Simulation summary

## SrAg₂RuF₈ in P2/m, #10
r²SCAN results
vibrational entropy at 50 K: 48 J/(mol K)
vibrational entropy at 100 K: 127 J/(mol K)
vibrational entropy at 200 K: 262 J/(mol K)
vibrational entropy at 298 K: 360 J/(mol K)
vibrational entropy at 600 K: 554 J/(mol K)
vibrational entropy at 1000 K: 703 J/(mol K)

## TiNb₂Ge₂(100) in P4/mbm, #127, t_film = 6.7 Å
PBEsol+DMFT results
γ_el: 18.215 mJ/(mol K²)

## C15 ZrCo₂ in Fd3̄m, #227
GGA-PBEsol results
softest optical mode frequency at q = 0 (negative if unstable): 105.4 cm⁻¹
α_V/3 (300 K): 9.132 ppm/°C
overall Grueneisen parameter (T = 300 K): 1.854
constant-pressure heat capacity at room temperature: 73.50 J/(mol K)
standard entropy at 298.15 K: 95.04 J/(mol K)

## CaWO4 in I41/a
GGA-PBEsol results
α_V/3 (300 K): 10.64 ppm/°C
overall Grueneisen parameter (T = 300 K): 1.060
constant-pressure heat capacity at room temperature: 114.60 J/(mol K)
standard entropy at 298.15 K: 129.90 J/(mol K)
lab value: linear thermal expansion coefficient = 14.1 10⁻⁶/K (scheelite, polycrystal, 298 to 1123 K, dilatometry), Grüneisen parameter = 1.248 (tetragonal, 293 K, Hill average of single-crystal elastic constants), heat capacity = 114.1 J/(mol K) (single crystal, 298.15 K, adiabatic calorimetry), standard entropy = 126.4 J/(mol K) (298.15 K, evaluated compilation)